ordered RbVBr1.5Cl1.5 (No. 6) was studied in r2SCAN (remark: not the ground state; doubtful: two programs disagree under PBEsol), where its ρ_calc equals 3.559 g cm⁻³, its average nearest-neighbor distance equals 2.753 Å, its unit-cell parameter a equals 7.237 Å, its lattice constant b equals 6.304 Å, its c lattice constant equals 7.262 Å and its average nearest-neighbor distance around Br (CN = 2) equals 2.648 Å.

Within r2SCAN, β-RuP4 is found to have a ρ_calc of 4.79 g cm⁻³, an energy above the lowest-energy combination of other phases of -45 meV per atom and an E_coh of 4.50 eV/atom. As measured, RuP4 (P-1) has a density of 4.84 g/cm³ (h (triclinic), 298 K, X-ray density).

Cu3VS3 (Imm2) was studied in r²SCAN+rVV10, where its ρ_calc equals 4.83 g cm⁻³, its energy above the lowest-energy combination of other phases equals 179 meV per atom, its E_coh equals 4.28 eV/atom and its DOS at the Fermi level equals 0.29 per eV per atom.

Within r²SCAN+rVV10, LiCdIn3As4 (No. 115) is found to have a ρ_calc of 5.51 g cm⁻³, an E_coh of 2.97 eV/atom and a DOS at the Fermi level of 0.001 per eV per atom.

Within r2SCAN, B12Co75Ga5Mo8 amorphous alloy (remark: a learned potential made the glass) is found to have a volumetric mass density of 8.721 g cm⁻³, a mean coordination number ⟨r⟩ of 12.205, an average bond length d_avg of 2.477 Å and a per-atom formation energy of 0.088 eV/atom.

Within r²SCAN+rVV10, LaNi2Ag3Sb4 (No. 8) (NSP calculation) is found to have a ρ_calc of 8.37 g cm⁻³, an E_coh of 3.77 eV/atom and a DOS at the Fermi level of 0.434 per eV per atom.

Sr3Sn2Se2S3 (R-3m) was studied in r2SCAN, where its ρ_calc equals 4.50 g cm⁻³, its energy above the lowest-energy combination of other phases equals 95 meV per atom and its E_coh equals 4.15 eV/atom.

ThNi2Sn2 (No. 129) was studied in r2SCAN, where its ρ_calc equals 9.90 g cm⁻³.

Within r²SCAN+rVV10, a random substitutional alloy of MgxMn1−xSe (x = 0.25) (No. 216) is found to have a ρ_calc of 4.19 g cm⁻³.

Within r2SCAN, β-Y2Si2O7 (No. 12) is found to have a ρ_calc of 4.007 g cm⁻³, an average nearest-neighbor distance of 1.740 Å, a unit-cell parameter a of 6.884 Å, a lattice constant b of 8.991 Å, a c lattice constant of 4.733 Å and a ∠(a, c) of the conventional cell of 101.8 degrees. Experimentally, it has a density of 4.02 g/cm³ (β, theoretical (X-ray) density) and a = 6.873, b = 8.97, c = 4.718 Å (298 K, on the paper's own axes).

Within r2SCAN, BaGa(BO3)F2 (No. 176) is found to have a ρ_calc of 5.08 g cm⁻³, an energy above the lowest-energy combination of other phases of -17 meV per atom and an E_coh of 5.72 eV/atom.

KICl2 (No. 166) was studied in HSE06, where its ρ_calc equals 2.896 g cm⁻³, its average nearest-neighbor distance equals 2.783 Å, its unit-cell parameter a equals 6.045 Å, its c lattice constant equals 12.88 Å and its avg. NN distance at the K site (14 neighbors) equals 3.818 Å.

SeO (No. 40) was studied in r²SCAN+rVV10, where its ρ_calc equals 4.49 g cm⁻³, its energy above the lowest-energy combination of other phases equals 382 meV per atom, its E_coh equals 2.96 eV/atom and its DOS at the Fermi level equals 0.05 per eV per atom.

Within PBEsol, Sc2Pt6B (No. 225) is found to have a ρ_calc of 15.69 g cm⁻³ and a DOS at the Fermi level of 0.93 per eV per atom.

Within r²SCAN+rVV10, a-SnO2-Ga2O3-WO3 (18.3 mol% Ga2O3 and 10.7 mol% WO3, balance SnO2) (remark: a learned potential made the glass) is found to have a volumetric mass density of 6.367 g cm⁻³, a Young's modulus (Y) of 122.932 GPa, a mean cation coordination number of 5.488, an average bond length d_avg of 2.004 Å and a per-atom formation energy of -1.857 eV/atom.

Ca2Pd3CuSb4 (No. 115) was studied in r2SCAN, where its ρ_calc equals 7.05 g cm⁻³.

CaZrGeO5 (No. 2) was studied in r2SCAN, where its ρ_calc equals 4.43 g cm⁻³, its energy above the lowest-energy combination of other phases equals 13 meV per atom and its E_coh equals 6.18 eV/atom.

La3Rh4P4 (No. 71) was studied in r2SCAN, where its ρ_calc equals 7.72 g cm⁻³, its energy above the lowest-energy combination of other phases equals 16 meV per atom, its E_coh equals 5.62 eV/atom and its DOS at the Fermi level equals 0.38 per eV per atom.

Within r²SCAN+rVV10, a-In0.63Ga0.2Sn0.17O1.585 (remark: a learned potential made the glass) is found to have a volumetric mass density of 6.564 g cm⁻³, a Young's modulus (Y) of 112 GPa, a mean cation coordination number of 5.50, an average bond length d_avg of 2.098 Å and a per-atom formation energy of -1.82 eV/atom.

Within r2SCAN, CaMnFeSi2 (I-4m2) is found to have a ρ_calc of 4.20 g cm⁻³, an energy above the lowest-energy combination of other phases of 61 meV per atom, an E_coh of 4.26 eV/atom and a DOS at the Fermi level of 0.44 per eV per atom.

a-SiO2-BaO-Al2O3 (38.1 mol% BaO and 5.8 mol% Al2O3, balance SiO2) was studied in r²SCAN+rVV10 (remark: a learned potential made the glass), where its volumetric mass density equals 3.824 g cm⁻³, its Young's modulus (Y) equals 63.016 GPa, its mean cation coordination number equals 5.270, its average bond length d_avg equals 2.249 Å and its per-atom formation energy equals -3.183 eV/atom.

Li2GeO3 (No. 36) was studied in r²SCAN+rVV10, where its ρ_calc equals 3.57 g cm⁻³, its energy above the lowest-energy combination of other phases equals 25 meV per atom and its E_coh equals 4.80 eV/atom. As measured, it has a density of 3.5 g/cm³ (single crystal, 293 K, ultrasonic velocity).

a-Ge26S33Se41 was studied in r²SCAN+rVV10 (remark: a learned potential made the glass), where its volumetric mass density equals 3.454 g cm⁻³, its Young's modulus (Y) equals 12.3 GPa, its mean coordination number ⟨r⟩ equals 2.52, its average bond length d_avg equals 2.301 Å and its per-atom formation energy equals -0.175 eV/atom.

ZrAl2 (No. 65) was studied in r2SCAN, where its ρ_calc equals 4.48 g cm⁻³, its energy above the lowest-energy combination of other phases equals 52 meV per atom, its E_coh equals 4.85 eV/atom and its DOS at the Fermi level equals 0.29 per eV per atom. When ZrAl2 (P63/mmc) is measured, the density is 4.561 g/cm³ (X-ray density).

AgZn2AlS4 (No. 82) was studied in r2SCAN, where its ρ_calc equals 4.01 g cm⁻³, its energy above the lowest-energy combination of other phases equals 24 meV per atom and its E_coh equals 3.58 eV/atom.

Within r²SCAN+rVV10, Ca2PCl (No. 166) is found to have a ρ_calc of 2.43 g cm⁻³, an energy above the lowest-energy combination of other phases of 17 meV per atom and an E_coh of 4.28 eV/atom.

Within r2SCAN, Ge2SiO6 (No. 15) is found to have a ρ_calc of 3.30 g cm⁻³.

Within r²SCAN+rVV10, amorphous Ta52Y37Si11 oxide (remark: a learned potential made the glass) is found to have a density d of 6.57 g cm⁻³.

Within r2SCAN, Y3Zn2N4 (No. 166) is found to have a ρ_calc of 6.27 g cm⁻³, an energy above the lowest-energy combination of other phases of 130 meV per atom, an E_coh of 5.03 eV/atom and a DOS at the Fermi level of 0.13 per eV per atom.

Within r²SCAN+U, Ga2CrO5 (No. 2) is found to have a ρ_calc of 5.26 g cm⁻³ and an energy above the lowest-energy combination of other phases of 120 meV per atom.

Mn2Pd (No. 51) was studied in r2SCAN, where its ρ_calc equals 8.13 g cm⁻³, its energy above the lowest-energy combination of other phases equals 17 meV per atom, its E_coh equals 3.87 eV/atom and its DOS at the Fermi level equals 0.44 per eV per atom.

SrMn2O3 (No. 71) was studied in r²SCAN+U, where its ρ_calc equals 5.18 g cm⁻³.